When monoclinic CaMg3Ge2 [C2/m, No. 12] is calculated with DFT (r2SCAN), the ωp is 1.96 eV, the rms Fermi velocity ⟨v_F²⟩^(1/2) is 3.25 ×10⁵ m/s, the electrical resistivity times electron MFP is 46.7 ×10⁻¹⁶ Ω m², the smallest principal plasma frequency is 1.57 eV, the maximum plasma frequency is 2.49 eV and the ρλ product along the best axis is 32.1 ×10⁻¹⁶ Ω m².
When orthorhombic V4C2P [Cmcm, No. 63] is calculated with DFT (r2SCAN), the ωp is 2.84 eV, the rms Fermi velocity ⟨v_F²⟩^(1/2) is 2.30 ×10⁵ m/s, the electrical resistivity times electron MFP is 15.3 ×10⁻¹⁶ Ω m², the smallest principal plasma frequency is 2.50 eV, the maximum plasma frequency is 3.26 eV and the ρλ product along the best axis is 11.8 ×10⁻¹⁶ Ω m².
We ran DFT (r2SCAN) on orthorhombic CaCu5Al2 [Immm, No. 71] and found that its ωp is 6.28 eV, its rms Fermi velocity ⟨v_F²⟩^(1/2) is 8.01 ×10⁵ m/s, its electrical resistivity times electron MFP is 10.4 ×10⁻¹⁶ Ω m², its smallest principal plasma frequency is 5.48 eV, its maximum plasma frequency is 6.69 eV and its ρλ product along the best axis is 8.93 ×10⁻¹⁶ Ω m².
We ran DFT (r2SCAN) on orthorhombic TmNiGa4 [Cmcm, No. 63] and found that its ωp is 4.89 eV, its rms Fermi velocity ⟨v_F²⟩^(1/2) is 7.19 ×10⁵ m/s, its electrical resistivity times electron MFP is 15.9 ×10⁻¹⁶ Ω m², its smallest principal plasma frequency is 3.66 eV, its maximum plasma frequency is 5.72 eV and its ρλ product along the best axis is 12.3 ×10⁻¹⁶ Ω m².
When La4ZnAl [C2/m] is calculated with DFT (r2SCAN), the ωp is 3.58 eV, the rms Fermi velocity ⟨v_F²⟩^(1/2) is 4.52 ×10⁵ m/s, the electrical resistivity times electron MFP is 18.4 ×10⁻¹⁶ Ω m², the smallest principal plasma frequency is 3.00 eV, the maximum plasma frequency is 3.89 eV and the ρλ product along the best axis is 15.7 ×10⁻¹⁶ Ω m².
When Sr2InGa4Al3 [P-4m2] is calculated with DFT (r2SCAN), the ωp is 4.28 eV, the rms Fermi velocity ⟨v_F²⟩^(1/2) is 8.47 ×10⁵ m/s, the electrical resistivity times electron MFP is 24.4 ×10⁻¹⁶ Ω m², the smallest principal plasma frequency is 2.36 eV, the maximum plasma frequency is 4.97 eV and the ρλ product along the best axis is 18.5 ×10⁻¹⁶ Ω m².
We ran DFT (r2SCAN) on tetragonal Ce3W2N6 [I4/mmm, No. 139] and found that its ωp is 2.21 eV, its rms Fermi velocity ⟨v_F²⟩^(1/2) is 2.59 ×10⁵ m/s, its electrical resistivity times electron MFP is 32.1 ×10⁻¹⁶ Ω m², its smallest principal plasma frequency is 1.11 eV, its maximum plasma frequency is 2.59 eV and its ρλ product along the best axis is 24.6 ×10⁻¹⁶ Ω m².
When ZrB12 [Fm-3m] is calculated with DFT (r2SCAN), the ωp is 6.67 eV, the rms Fermi velocity ⟨v_F²⟩^(1/2) is 11.9 ×10⁵ m/s and the electrical resistivity times electron MFP is 13.1 ×10⁻¹⁶ Ω m². Experimentally, it has a plasma energy of 5.5 eV (at 25 K, by infrared reflectivity and ellipsometry, on a single crystal).
We ran DFT (r2SCAN) on Ca4Cu5Si3 [Cm] and found that its ωp is 2.60 eV, its rms Fermi velocity ⟨v_F²⟩^(1/2) is 3.95 ×10⁵ m/s, its electrical resistivity times electron MFP is 36.2 ×10⁻¹⁶ Ω m², its smallest principal plasma frequency is 1.72 eV, its maximum plasma frequency is 3.34 eV and its ρλ product along the best axis is 22.4 ×10⁻¹⁶ Ω m².
We ran DFT (r2SCAN) on hexagonal LaMg3Zn3 [P63/m, No. 176] and found that its ωp is 3.48 eV, its rms Fermi velocity ⟨v_F²⟩^(1/2) is 4.18 ×10⁵ m/s, its electrical resistivity times electron MFP is 19.2 ×10⁻¹⁶ Ω m², its smallest principal plasma frequency is 3.32 eV, its maximum plasma frequency is 3.77 eV and its ρλ product along the best axis is 15.5 ×10⁻¹⁶ Ω m².
We ran DFT (r2SCAN) on rhombohedral Zr2CP [R-3m, No. 166] and found that its ωp is 5.05 eV, its rms Fermi velocity ⟨v_F²⟩^(1/2) is 6.86 ×10⁵ m/s, its electrical resistivity times electron MFP is 13.5 ×10⁻¹⁶ Ω m², its smallest principal plasma frequency is 3.55 eV, its maximum plasma frequency is 5.65 eV and its ρλ product along the best axis is 10.8 ×10⁻¹⁶ Ω m².
We ran r2SCAN+rVV10 on orthorhombic Y5Ge2Sb2 [Cmce, No. 64] and found that its ωp is 1.83 eV, its rms Fermi velocity ⟨v_F²⟩^(1/2) is 2.10 ×10⁵ m/s, its electrical resistivity times electron MFP is 33.4 ×10⁻¹⁶ Ω m², its smallest principal plasma frequency is 1.54 eV, its maximum plasma frequency is 1.97 eV and its ρλ product along the best axis is 29.7 ×10⁻¹⁶ Ω m².
We ran DFT (r2SCAN) on cubic Cr3P [Pm-3n, No. 223] and found that its ωp is 5.48 eV, its rms Fermi velocity ⟨v_F²⟩^(1/2) is 4.40 ×10⁵ m/s and its electrical resistivity times electron MFP is 7.27 ×10⁻¹⁶ Ω m².
We ran DFT (r2SCAN) on tetragonal PtGaSi [P4/nmm, No. 129] and found that its ωp is 6.57 eV, its rms Fermi velocity ⟨v_F²⟩^(1/2) is 9.27 ×10⁵ m/s, its electrical resistivity times electron MFP is 11.6 ×10⁻¹⁶ Ω m², its smallest principal plasma frequency is 5.75 eV, its maximum plasma frequency is 6.94 eV and its ρλ product along the best axis is 10.3 ×10⁻¹⁶ Ω m².
When hexagonal ordered BaZnGe0.5Si0.5 [P-6m2, No. 187] is calculated with DFT (r2SCAN), the ωp is 1.95 eV, the rms Fermi velocity ⟨v_F²⟩^(1/2) is 4.71 ×10⁵ m/s, the electrical resistivity times electron MFP is 63.0 ×10⁻¹⁶ Ω m², the smallest principal plasma frequency is 1.13 eV, the maximum plasma frequency is 2.26 eV and the ρλ product along the best axis is 48.7 ×10⁻¹⁶ Ω m².
We ran DFT (r2SCAN) on TiV5C3 [C2/m] and found that its ωp is 3.20 eV, its rms Fermi velocity ⟨v_F²⟩^(1/2) is 2.83 ×10⁵ m/s, its electrical resistivity times electron MFP is 14.3 ×10⁻¹⁶ Ω m², its smallest principal plasma frequency is 2.75 eV, its maximum plasma frequency is 3.56 eV and its ρλ product along the best axis is 11.8 ×10⁻¹⁶ Ω m².